According to r2SCAN, KLaFeC6N6 (space group P-31c) has an atomic volume of 18.2 Å³ per atom. As measured, it has a volume of 18.24 Å³/atom (150 K, diffraction). At the r2SCAN level, Zn2SnGeP4 (space group I-4) shows a frequency of the highest polar LO mode of 381 1/cm. At the r2SCAN+rVV10 with HSE06 band edges level, F_Te in AlInCu2Te4 (space group I-42m) (in the growth that favours it most) shows a defect formation energy at the valence band maximum (q = +1) of 1.97 eV and a defect formation energy at the valence band maximum (q = -1) of 2.97 eV. According to r2SCAN+rVV10, SiGe(110) (F-43m) on PbTiO3(100) (P4mm) has an ideal work of separation of 1.03 J/m^2, a shortest interatomic distance across the interface of 1.62 Å and an interfacial dipole shift of 1.13 eV. At the r2SCAN+U level, Au4Mn3O8 (space group P2/m) shows an atomic volume of 12.2 Å³ per atom. According to PBEsol, Nb2NiSi2 (space group P4/mbm) has a compression modulus of 205 GPa. According to r2SCAN, Rb3CuO2 (space group P21/c) has a maximum phonon wavenumber of 657 1/cm, a maximum longitudinal phonon frequency at the Gamma point of 657 1/cm, an average phonon wavenumber of 171 1/cm, a TD derived from the average phonon frequency of 328 K, a largest phonon DOS gap of 312 1/cm and a vibrational zero-point energy of 31.8 meV per atom. At the r2SCAN + spin-orbit coupling level, Ca5Sb3F (space group I4/mcm) (remark: The undoped crystal's own electrons and holes change the coefficient by 10 μV/K or more up to 10¹⁹ per cm³ at 900 K, and the second set's often at heavier doping and lower temperature too. Those values hang on the gap, and on giving electrons and holes the same relaxation time. r2SCAN usually makes a gap too narrow. HSE06 gives these bands a gap of 0.81 eV) shows an undoped Seebeck coefficient at 600 K of 130 μV/K and an undoped Seebeck coefficient at 900 K of 75 μV/K. At the MACE-MPA-0+D3(BJ) (machine-learned potential) level, InZnAsTe (space group R3m) shows an atomic volume of 28.6 Å³ per atom. According to MACE-MPA-0 (machine-learned potential), VYOSe2 (space group C2/m) has a lowest optical phonon frequency at Γ (imaginary shown as negative) of 60.58 1/cm. At the r2SCAN level, FeMnSi2 (space group P4/mmm) shows an interband imaginary permittivity ε″ at 0.5 eV of 11, an interband imaginary permittivity ε″ at 0.75 eV of 7.0, an interband imaginary permittivity ε″ at 1 eV of 9.2, an interband imaginary permittivity ε″ at 1.25 eV of 11, an interband imaginary permittivity ε″ at 1.5 eV of 14 and an interband imaginary permittivity ε″ at 2 eV of 11. At the PBEsol level, a (11-20)-oriented surface of PdYAs (space group P6_3mc) (6.4 Å film) shows a work function Φ of 3.94 eV.